When C1 Cl2 Lu2 in P3m1, No. 156 is calculated with r²SCAN+rVV10 (remark: or more), the electron mass in the heaviest direction is 50 mₑ and the hole mass in the heaviest direction is 50 mₑ. When In2Si2O7 in C2/m (start: r²SCAN) is calculated with G0W0 from r²SCAN, the least direct gap by G0W0 from r2SCAN is 5.72 eV and the excess of the least direct gap over the band gap by G0W0 from r2SCAN is 0.06 eV. When Al2 As2 Ga1 P1 in P3m1, No. 156 ((0001) plane strained biaxially by +2%) is calculated with PBE0@PBE, the theoretical band gap is 2.55 eV. When N1 Si1 U3 in Pm-3m, No. 221 is calculated with r2SCAN, the density is 12.66 g/cm³, the energy above competing phases is 242 meV/atom, the cohesive energy is 5.72 eV/atom and the states at Fermi level is 0.90 per eV per atom. We ran r2SCAN on B2 Nb1 Sc1 Sn1 in Amm2, No. 38 and found that its density is 6.27 g/cm³, its cohesive energy is 5.77 eV/atom and its states at Fermi level is 0.50 per eV per atom. We ran PBEsol on double perovskite Ba₂MgWO₆ (remark: without LO-TO splitting) and found that its highest zone-center phonon frequency is 809 cm⁻¹. In the lab, it shows a highest zone-centre phonon of 807 cm⁻¹ (300 K, Raman spectroscopy). When LaYAl2O6 in P-3m1 is calculated with PBEsol, the elastic Debye temperature is 516.2 K. We ran PBEsol on Cu1 Ir1 in P-6m2, No. 187 and found that its volume is 13.0 Å³ per atom. We ran HSE06@PBE on cubic diamond (C) (P = 15 GPa) and found that its theoretical smallest direct gap is 7.052 eV. Experimentally, C (diamond, Fd-3m) at ambient pressure has a smallest direct gap of 7.3 eV (298 K). We ran r2SCAN on H1 K1 Na2 S2 in P6₃mc, No. 186 and found that its formation energy is -1.04 eV per atom. When Be3 Fe1 in P-4m2, No. 115 is calculated with r2SCAN, the formation energy is -0.14 eV per atom. We ran HSE06 on Ag1 Cs2 Cu1 O2 in P2₁/c, No. 14 and found that its theoretical least direct gap is 2.44 eV. When a nanosheet of ordered In₀.₅Ga₀.₅S (parallel-stacked bilayer, S on top of Ga) is calculated with PET-OMat-S+D3(BJ) (machine-learned potential), the binding energy of the two layers is 0.284 J/m². When antifluorite Li2S in Fm-3m (+1.5% biaxial strain in the (110) plane) is calculated with HSE06@PBE, the theoretical smallest direct gap is 5.224 eV. When B1 ScN is calculated with PBEsol, the bulk modulus is 213 GPa. In experiments on ScN (Fm-3m), the bulk modulus is 221 GPa (powder, synchrotron XRD in a diamond anvil cell to 53.9 GPa). We ran r²SCAN+U on Hg1 O2 Sr1 in R-3m, No. 166 and found that its density is 6.58 g/cm³ and its energy above competing phases is -161 meV/atom.